{"formula": "Ti5TaFe6", "sg": "Cmmm", "xc": "DFT (r2SCAN)", "sizes of spin moments (with spin-orbit coupling, Ti) [μB]": 0.57, "sizes of spin moments (with spin-orbit coupling, Ta) [μB]": 0.33, "sizes of spin moments (with spin-orbit coupling, Fe) [μB]": 1.08, "net spin moment (with spin-orbit coupling) [μB per formula unit]": 1.33}
{"formula": "CePuMg2Hg4", "sg": "R-3m", "xc": "DFT (r2SCAN)", "energy of formation [eV per atom]": -0.44}
{"formula": "ScIn(PO4)2", "sg": "I-4m2", "xc": "DFT (r2SCAN)", "remark": "signs depend on the cell's orientation", "electrons' part of the Pockels coefficient (r51) [pm/V]": -0.47, "electrons' part of the Pockels coefficient (r13) [pm/V]": -0.53}
{"formula": "Ba10Ge7O3", "sg": "P-6m2", "xc": "DFT (r2SCAN)", "unscreened plasma energy of free electrons [eV]": 0.86, "least unscreened plasma energy over polarisations [eV]": 0.66, "lowest plasmon [eV]": 9.02, "sunlight absorbed by an opaque piece [%]": 67, "daylight through a 10 nm film [%]": 45, "width of hyperbolic range [eV]": 0.17}
{"formula": "Fe11Ti5O24", "sg": "P1", "case": "neutral missing O atom", "xc": "DFT (r2SCAN)", "change of the net moment by a vacancy [μB]": 2}
{"formula": "diopside-type CaMgGe2O6", "case": "Li-on-Ca substitution", "xc": "r2SCAN with HSE06 band edges", "zero phonon line (electron capture at charge 0) [eV]": 3.69, "relaxation energy (electron capture at charge 0) [eV]": 1.28, "mean phonon energy (electron capture at charge 0) [meV]": 61, "lower bound on the Huang Rhys factor (electron capture at charge 0)": 20.8, "classical barrier to nonradiative capture (electron capture at charge 0) [eV]": 1.14, "emission peak if radiative (electron capture at charge 0) [eV]": 2.42}
{"formula": "Cr2FePtNi2", "sg": "P4mm", "xc": "DFT (LDA)", "net moment [μB per atom]": 0.51}
{"formula": "CaRh2Ge2", "sg": "I4/mmm", "case": "electrons", "xc": "r2SCAN+SOC", "remark": "The undoped crystal's own electrons and holes change the coefficient by 10 μV/K or more up to 10²¹ per cm³ at 300 K, up to 10²¹ at 600 K and up to 10²¹ at 900 K, and the second set's often at heavier doping and lower temperature too. Those values, of which some even have their sign reversed, hang on the overlap, and on giving electrons and holes the same relaxation time. HSE06 gives these bands no gap", "Seebeck coefficient at 600 K (doping 1e+18 per cm³) [μV/K]": 1, "Seebeck coefficient at 600 K (doping 1e+19 per cm³) [μV/K]": 1, "Seebeck coefficient at 600 K (doping 1e+20 per cm³) [μV/K]": 1, "Seebeck coefficient at 600 K (doping 1e+21 per cm³) [μV/K]": 1}
{"formula": "alpha-PbO", "case": "Tl-on-Pb substitution, in the growth that favours it most", "xc": "r2SCAN+rVV10 with HSE06 band edges", "remark": "further charges may be stable", "formation energy with Fermi level in mid gap [eV]": 0.11}
{"formula": "CaGe2O5", "sg": "P-1", "case": "at 300 K", "xc": "DFT (r2SCAN)", "frequency below which heat is carried (50%) [cm-1]": 79, "frequency below which heat is carried (90%) [cm-1]": 233}
{"formula": "TiV5Sn2", "sg": "P-4m2", "xc": "DFT (r2SCAN)", "electrons per atom (filled shells, Ti 3d)": 3.0, "band centre from the Fermi level (filled shells, Ti 3d) [eV]": -1.53, "electrons per atom (filled shells, V 3d)": 4.0, "band centre from the Fermi level (filled shells, V 3d) [eV]": -1.51, "electrons per atom (filled shells, Sn 5s)": 1.3, "band centre from the Fermi level (filled shells, Sn 5s) [eV]": -8.58}
{"formula": "SrPbGeO4", "sg": "P212121", "xc": "r2SCAN shifted to the HSE06 gap+SOC", "onset of direct absorption at 1 per μm [eV]": 4.49, "computed onset above band gap [eV]": 0.01, "onset of direct absorption at 10 per μm [eV]": 4.58, "direct absorption at 589 nm [per μm]": 0.00, "efficiency of an ideal solar cell 0.5 μm thick by direct absorption [%]": 0.0}
{"formula": "Tl2Se3", "sg": "C2/c", "xc": "r2SCAN+SOC", "valence spin splitting [meV]": 0.00, "valence spin splitting coefficient α [eV Å]": 0.00, "conduction spin splitting [meV]": 0.00, "conduction spin splitting coefficient α [eV Å]": 0.00}
{"formula": "C11H15CrN2O10", "sg": "C2/c", "xc": "r2SCAN+rVV10", "field gradient Vzz (Cr) [×10²¹ V/m²]": -2.51, "field gradient's asymmetry (Cr)": 0.95, "quadrupole coupling size (Cr) [MHz]": 9.10, "highest NQR line (Cr) [MHz]": 5.19}
{"formula": "MgNiF6", "sg": "R-3", "case": "at 300 K", "xc": "r2SCAN+U", "frequency below which heat is carried in 100 nm grains (50%) [cm-1]": 84, "frequency below which heat is carried in 100 nm grains (90%) [cm-1]": 272}
{"formula": "Ba5V5O14", "sg": "P-3m1", "case": "+0.5% biaxial strain in the (0001) plane", "xc": "DFT (PBEsol)", "net moment [μB per atom]": 0.21}
{"formula": "La3Au8In3", "sg": "Immm", "xc": "DFT (r2SCAN)", "interband ε2 (0.5 eV)": 101, "interband ε2 (0.75 eV)": 73, "interband ε2 (1 eV)": 50, "interband ε2 (1.25 eV)": 35, "interband ε2 (1.5 eV)": 25, "interband ε2 (2 eV)": 15}
{"formula": "Ti2Rh6H", "sg": "Fm-3m", "xc": "DFT (r2SCAN)", "volume [Å³ per atom]": 12.6}
{"formula": "BaSrTeSe", "sg": "R3m", "xc": "r2SCAN+rVV10", "highest phonon frequency [cm-1]": 175, "highest longitudinal phonon frequency at gamma [cm-1]": 175, "mean phonon frequency [cm-1]": 98, "Debye temperature of the mean phonon frequency [K]": 189, "widest phonon gap [cm-1]": 0, "zero point energy [meV/atom]": 18.3}
{"formula": "monoclinic Sm2O3", "xc": "HSE06+D3", "lattice constant a [Å]": 14.021, "lattice constant b [Å]": 3.589, "lattice constant c [Å]": 8.765, "cell angle β [degrees]": 99.67, "measured": "a = 14.16, b = 3.621, c = 8.84 Å (powder X-ray diffraction, on the paper's own axes)"}
{"formula": "CaRhIrSi2", "sg": "I-4m2", "xc": "DFT (r2SCAN)", "remark": "metallic, and in good metals electrons carry most of the heat", "bulk over shear modulus": 1.53, "longitudinal sound speed [km/s]": 5.82, "transverse sound speed [km/s]": 3.44, "mean sound speed [km/s]": 3.81, "Debye temperature [K]": 445, "minimum lattice thermal conductivity [W/(m K)]": 1.1}
{"formula": "CsKSiH6", "sg": "F-43m", "case": "neutral K self-interstitial, 72-atom cell, from the pure elements", "xc": "DFT (LDA)", "remark": "doubtful: it includes the strain energy of another functional's geometry", "defect formation energy [eV]": 0.07}
{"formula": "In3AlAs4", "sg": "P-43m", "case": "electrons", "xc": "HSE06+SOC", "highest power factor over relaxation time (300 K) [×10¹⁰ W/(m K² s)]": 0.95, "highest power factor over relaxation time (600 K) [×10¹⁰ W/(m K² s)]": 2.6, "highest power factor over relaxation time (900 K) [×10¹⁰ W/(m K² s)]": 4.7}
{"formula": "MnFeOTe", "sg": "P2_1/m", "case": "at 300 K", "xc": "DFT (r2SCAN)", "frequency below which heat is carried (50%) [cm-1]": 37, "frequency below which heat is carried (90%) [cm-1]": 178}
{"formula": "MnCo5Zn2", "sg": "I4/mmm", "xc": "SevenNet-l3i5 (machine-learned potential)", "lowest optical phonon at the zone centre (negative if imaginary) [cm⁻¹]": 59.79}
{"formula": "Si0.78125Ge0.21875/Ge heterojunction (substrate: Si(001))", "xc": "HSE06+SOC", "electron barrier from the first layer into the second [eV]": 0.330, "hole barrier from the first layer into the second [eV]": -0.831, "computed first layer's gap [eV]": 0.956, "computed second layer's gap [eV]": 0.455}
{"formula": "MnIr2", "sg": "Pnma", "xc": "DFT (r2SCAN)", "bulk modulus [GPa]": 250}
{"formula": "BeCu2Cl4", "sg": "I-42m", "case": "at 4 GPa", "xc": "PET-OMat-S (machine-learned potential)", "remark": "without LO-TO splitting", "top optical phonon [cm⁻¹]": 555}
{"formula": "Mg3MnN3", "sg": "Cmcm", "case": "P substituting for N (6-fold site), 1 in 12", "xc": "r2SCAN+rVV10", "substitution energy [eV]": 2.84}
{"formula": "1L-MoSi2N4/Re(0001)", "xc": "r2SCAN+rVV10 with HSE06 band edges", "remark": "this method failed a lab check: a barrier's change between two contacts, against spectra", "electron barrier [eV]": 0.313, "hole barrier [eV]": 2.064}
{"formula": "Cs2ScInI4Br2", "sg": "P-1", "xc": "r2SCAN-L", "remark": "doubtful", "hole mass (harmonic mean over directions) [m_e]": 0.698}
{"formula": "Sc2Ga8Al", "sg": "P4/mmm", "xc": "DFT (r2SCAN)", "mean Bader charge (Sc) [e]": 1.41, "mean Bader charge (Ga) [e]": -0.51, "mean Bader charge (Al) [e]": 1.26}